At the r2SCAN level, amorphous Co65Ni20P15 alloy (remark: a learned potential made the glass; some cells are partly ordered) shows a density of 8.31 g/cm³.

At the LAK level, cubic KBaAs in No. 216 shows a ΔE_f of -0.92 eV atom⁻¹.

At the r2SCAN level, tetragonal Ir3Si in No. 140 shows a mean atomic volume of 13.7 Å3/atom.

According to r2SCAN, tetragonal Y2Pt9Ge in No. 123 has a first-neighbor distance r(Pt–Ge) of 2.74 angstrom, a shortest Pt–Pt bond length of 2.74 angstrom and a first-neighbor distance r(Y–Pt) of 2.88 angstrom.

At the PBEsol+D3(BJ) level, trigonal Ga3P2As in No. 156 shows a mean atomic volume of 20.9 Å3/atom.

According to HSE06, rhombohedral NiPdPt2 in No. 166 has a theoretical band gap of 0.00 eV.

At the r²SCAN+rVV10 level, monoclinic K2SrThSe4 in No. 10 shows an electron DOS mass m_de of 1.0 m_0, an effective density of states for electrons at T = 300 K of 2.5e+19 cm^-3, an energy separation to the next conduction band of 0.79 eV, a hole effective mass of 1.1 m_0, a hole DOS effective mass of 1.7 m_0 and an effective density of states in the valence band at 300 K of 5.3e+19 cm^-3.

According to r²SCAN with HSE06 band edges, the interface between crystalline Sc and amorphous ZrO2 (remark: a learned potential made the glass; doubtful) has a Schottky barrier to the valence band of 4.339 eV.

According to r2SCAN, tetragonal Sc2TiIr3 in No. 123 has a C_abs/V of a small sphere in water (400–700 nm) of 13 μm²/μm³ and a C_abs/V of a small sphere in water (700–1350 nm) of 3.7 μm²/μm³.

At the r2SCAN level, triclinic Fe2Sn13 in No. 2 shows a first-neighbor distance r(Fe–Sn) of 2.46 angstrom and a shortest Sn–Sn bond length of 2.89 angstrom.

At the r2SCAN level, rhombohedral Al5P2AsSb2 in No. 160 (-1% biaxial strain in the (0001) plane) shows a unit cell dimension a of 4.054 angstrom, a cell length c of 50.61 angstrom, a density of 3.564 g/cm³, a ⟨d_NN⟩ of 2.457 angstrom, a shortest bond length from Al to its first coordination sphere of 2.372 angstrom and a largest Al–ligand distance in the first coordination shell of 2.656 angstrom.

According to LDA+U, tetragonal TmMn2Sn2 in No. 139 (on the lattice of TmMn2Ge2) has a theoretical band gap of 0.00 eV.

According to r2SCAN, monoclinic SrTi2O5 in No. 5 (remark: signs depend on the cell's orientation) has an electronic EO coefficient r22^el of 1.83 pm/V, an electronic EO coefficient r43^el of 0.36 pm/V, an electronic EO coefficient r32^el of 0.40 pm/V, an electronic EO coefficient r12^el of 0.41 pm/V, an electronic EO coefficient r63^el of 0.01 pm/V and an electronic EO coefficient r61^el of 0.38 pm/V.

At the PET-OMat-S (machine-learned potential) level, monoclinic CsTlIn2Br4 in No. 10 shows a G_Hill of 5.39 GPa, a polycrystalline Young's modulus (Hill) of 14.40 GPa, a Poisson's ratio (Voigt–Reuss–Hill average) of 0.335, a polycrystalline longitudinal sound velocity of 2.202 km s⁻¹, a transverse elastic wave velocity in the polycrystal of 1.097 km s⁻¹ and a θ_D from the mean sound velocity of 106.2 K.

At the r2SCAN level, a neutral Sn vacancy defect (Vac_Sn) in orthorhombic CaSn in No. 63 (Sn-rich) shows a formation energy of 1.73 eV.

At the r2SCAN level, Ni12GaB5 in Immm shows a ħω_p of 2.47 eV, a root-mean-square Fermi velocity of 2.19 ×10⁵ m/s, a bulk resistivity × electron mean free path of 19.4 ×10⁻¹⁶ Ω m², a minimum unscreened plasma frequency of 2.18 eV, a ħω_p (max) of 2.72 eV and a figure of merit ρλ along the optimal transport axis of 16.9 ×10⁻¹⁶ Ω m².

According to rVV10, C10H8Br2F2N2Pd in P-1 (at 0.5 GPa) has a unit cell dimension a of 4.454 angstrom, a unit-cell parameter b of 7.633 angstrom, a cell length c of 9.016 angstrom, a density of 2.647 g/cm³, a ⟨d_NN⟩ of 1.309 angstrom and a shortest bond length from F to its first coordination sphere of 2.003 angstrom.

At the r²SCAN+rVV10 level, monoclinic InSbS4 in No. 10 (at 600 K) shows a frequency at 50% cumulative lattice thermal conductivity of 52 cm^-1 and a frequency at 90% cumulative lattice thermal conductivity of 122 cm^-1.

According to r²SCAN+U, monoclinic NiTi2O2(PO4)2 in No. 14 has an average Ni Bader charge of 1.41 e, an average Ti Bader charge of 2.42 e, an average P Bader charge of 3.91 e and an average O Bader charge of -1.41 e.

At the r2SCAN level, monoclinic Li2PbMg3O6 in No. 12 shows an average Li Bader charge of 0.90 e, an average Pb Bader charge of 2.07 e, an average Mg Bader charge of 1.75 e and an average O Bader charge of -1.52 e.

According to r²SCAN+D3(BJ), α-N in Pa-3 (at 1 GPa) (remark: without LO-TO splitting) has a highest-frequency Γ mode without LO–TO splitting of 2421 cm^-1. When N2 (Pa-3) at ambient pressure is measured, the highest zone-centre phonon is 2328 cm⁻¹ (Raman).

At the r2SCAN level, monoclinic HfO2 shows an incompressibility of 207 GPa. When HfO2 (P21/c) is measured, the bulk modulus is 195 GPa (X-ray diffraction under pressure).

According to HSE06, monoclinic Ca2NiIrO6 in No. 14 has a largest sphere-integrated Ni moment magnitude of 1.69 μB, a largest sphere-integrated Ir moment magnitude of 1.22 μB and a largest sphere-integrated O moment magnitude of 0.20 μB.

According to r2SCAN, Ca2Ni4AlP3 in P-4m2 has an average Ca Bader charge of 1.37 e, an average Ni Bader charge of -0.44 e, an average Al Bader charge of 1.76 e and an average P Bader charge of -0.91 e.

At the r2SCAN level, tetragonal V4MnGa in No. 123 shows a bare conduction-electron plasma energy E_p of 2.29 eV, a minimum unscreened plasma energy over polarizations of 1.34 eV, an energy of the lowest-lying plasmon of 17.98 eV, a solar absorptance of an opaque sample of 44 %, a daylight transmittance of a 10 nm film of 16 % and a hyperbolic bandwidth of 0.00 eV.

At the r²SCAN+rVV10 level, Mg4Rh2AgAuSb4 in I-4 shows a density of 7.21 g/cm³, an energy relative to competing phases of 25 meV/atom, a cohesive energy of the solid of 3.57 eV atom⁻¹ and a total density of states (TDOS) at E_F of 0.43 per eV per atom.

According to r2SCAN, LaScMg6 in P4/mmm has a magnitude of the Sc quadrupole coupling constant of 13.3 MHz and a highest pure quadrupole resonance frequency of scandium of 2.85 MHz.

At the r2SCAN level, BaSrMgTeO6 in F-43m (at 300 K) shows a κ_L of 2.4 W/(m·K), a k_L (no isotope scattering) of 2.4 W/(m·K), a κ_L at 100 nm grain size of 2.2 W/(m·K), a lattice thermal diffusivity of 0.95 mm²/s, a C_V per unit volume of 2.53 MJ/(m³ K) and a C_v-weighted anharmonic phonon linewidth as % of frequency of 3.3.

According to r2SCAN, orthorhombic SrAgGe in No. 44 has a ħω_p of 2.66 eV, a root-mean-square Fermi velocity of 4.54 ×10⁵ m/s, a bulk resistivity × electron mean free path of 36.8 ×10⁻¹⁶ Ω m², a minimum unscreened plasma frequency of 2.53 eV, a ħω_p (max) of 2.77 eV and a figure of merit ρλ along the optimal transport axis of 27.9 ×10⁻¹⁶ Ω m².

At the r2SCAN level, the (112) surface of tetragonal Pd5TlAs in No. 123 shows a specific surface energy of 1.17 J/m^2.

At the r²SCAN+U+rVV10 shifted to the HSE06 gap level, monoclinic RbCrI3 in No. 15 shows a refractive index (589 nm, 40° from c) of 2.00, a b-axis refractive index at 589 nm of 2.06 and a n(589 nm) at 34° from the a axis of 2.12.

At the r²SCAN+U+rVV10 level, KCdCrCl6 in P-31c shows a magnitude of the Cl quadrupole coupling constant of 20.2 MHz and a highest pure quadrupole resonance frequency of chlorine of 11.6 MHz.